BaAu2HfSe4 (barium gold hafnium selenide) in I222, no. 23 by HSE06 hybrid DFT => theoretical smallest direct gap 2.342 eV
Ag2CdSiSe4 in I-42m, no. 121, uniaxially strained by -0.5% along [001] by HSE06 hybrid DFT => theoretical smallest direct gap 1.432 eV, energy relative to the unstrained cell 0.065 meV/atom, uniaxial stress, positive in tension -0.163 GPa
HfSiC2 in R3m, no. 160, uniaxially strained by +0.75% along [0001] by r2SCAN meta-GGA => theoretical smallest direct gap 1.224 eV
RbNaBe2P2 (rubidium sodium beryllium phosphide) in P4mm, no. 99 by DFT (PBEsol) => theoretical smallest direct gap 0.889 eV
AlB4N5 in R3m, no. 160, biaxially strained by -1% in the (0001) plane by HSE06 hybrid DFT => theoretical smallest direct gap 5.375 eV
Hg2SiTe4(101) in I-42m, no. 121, 16.7 Å thick layer by HSE06 hybrid DFT => theoretical smallest direct gap 1.804 eV
BeZn2Se2Te in P3m1, no. 156, biaxially strained by +2.25% in the (10-10) plane by DD-r2SCANH => theoretical smallest direct gap 1.572 eV
NaRuO3 (sodium ruthenium oxide) in P21/c, no. 14 by HSE06 hybrid DFT => theoretical smallest direct gap 0.459 eV
AgC5N6H3 in P21/c by HSE06 hybrid DFT => theoretical smallest direct gap 3.149 eV
Au2SnS2Se in Cmc21, no. 36 by DFT-LDA => theoretical smallest direct gap 1.402 eV
PbSrBiSbO6 in F-43m, no. 216 by HSE06 hybrid DFT => theoretical smallest direct gap 2.477 eV, hole mass (harmonic mean over directions) 0.584 m_e
AlSiCN in P3m1, no. 156, +3% (11-20) biaxial strain, out-of-plane dimension fixed by HSE06 hybrid DFT => theoretical smallest direct gap 4.659 eV
B5N3PAs in Imm2, no. 44 by M06-SX => theoretical smallest direct gap 1.423 eV
Na2CdSTe in P3m1, +2.25% shear strain between [1-100] and [0001] by DFT-LDA => theoretical smallest direct gap 1.136 eV
In4Al3P6Sb in Cm, +1.5% shear strain between [001] and [010] by r2SCAN+rVV10 => theoretical smallest direct gap 1.465 eV
SrZrP2O8 in P-3, no. 147 by HSE06 hybrid DFT => theoretical smallest direct gap 5.617 eV, hole mass (harmonic mean over directions) 2.132 m_e, shear modulus (Hill average) 39.45 GPa, Young's modulus (Hill average) 100.0 GPa, elastic constant C11 168.1 GPa, elastic constant C12 92.46 GPa
BaZn2O3 (barium zinc oxide) in Immm, no. 71 by DSH => theoretical smallest direct gap 4.803 eV
YSc3In2N6 (yttrium scandium indium nitride) in P3m1, no. 156 by HSEsol => theoretical smallest direct gap 1.922 eV
InAl3N4 (indium aluminum nitride) in Pm, no. 6, +3% (001) biaxial strain, out-of-plane dimension fixed by r2SCAN meta-GGA => theoretical smallest direct gap 2.379 eV
GaAl3BP5 in R3m, no. 160 by r2SCAN meta-GGA => theoretical smallest direct gap 1.180 eV
RbSnAlF6 in P1 by HSE06 hybrid DFT => theoretical smallest direct gap 6.196 eV
wolframite-type indium orthovanadate, biaxially strained by +0.75% in the (100) plane by HSE12s => theoretical smallest direct gap 3.275 eV
Sn2TeS6 in P-31m by r2SCAN meta-GGA => theoretical smallest direct gap 1.646 eV
MgCdSnS3 (magnesium cadmium tin sulfide) in P3m1, no. 156, biaxially strained by +1% in the (11-20) plane by HSE06 hybrid DFT => theoretical smallest direct gap 1.806 eV, energy relative to the unstrained cell 1.583 meV/atom, mean in-plane stress, positive in tension 1.203 GPa
AuCuBi2O2S2 in P-4m2, no. 115 by rev-vdW-DF2 => theoretical smallest direct gap 0.547 eV
Nb4Fe2NiPtSn4 in I-4, no. 82 by HSE06 hybrid DFT => theoretical smallest direct gap 1.430 eV, shear modulus (Hill average) 78.26 GPa, Young's modulus (Hill average) 204.3 GPa, elastic constant C11 299.9 GPa, elastic constant C12 112.9 GPa, elastic constant C13 110.8 GPa
wurtzite cadmium monosulfide by DFT (PBEsol) => theoretical smallest direct gap 1.093 eV [observed: band gap = 2.42 eV]
Sc2AlGaN4 (scandium aluminum gallium nitride) in Pm, no. 6, under 5 GPa by B1WC => theoretical smallest direct gap 2.752 eV
CaLaAgS2Se in Cmcm, no. 63, fixed PbLaAgS2Se cell by GW (G0W0@r2SCAN) => theoretical smallest direct gap 2.942 eV
In5P2As3 in I-4m2, no. 119, +1.6% (110) biaxial strain, out-of-plane dimension fixed by HSE06 hybrid DFT => theoretical smallest direct gap 0.532 eV, energy relative to the unstrained cell 5.734 meV/atom, mean in-plane stress, positive in tension 2.121 GPa [observed: In5P2As3 (alloy, F-43m): band gap = 0.79 eV (film, 77 K, photoluminescence)]
barium zinc oxysulfide(100) in Pca21, no. 29, 12.5 Å thick layer by HSE06 hybrid DFT => theoretical smallest direct gap 3.157 eV
BaPdO3 (barium palladium oxide) in P63/mmc, no. 194 by PBE0+SOC => theoretical smallest direct gap 4.185 eV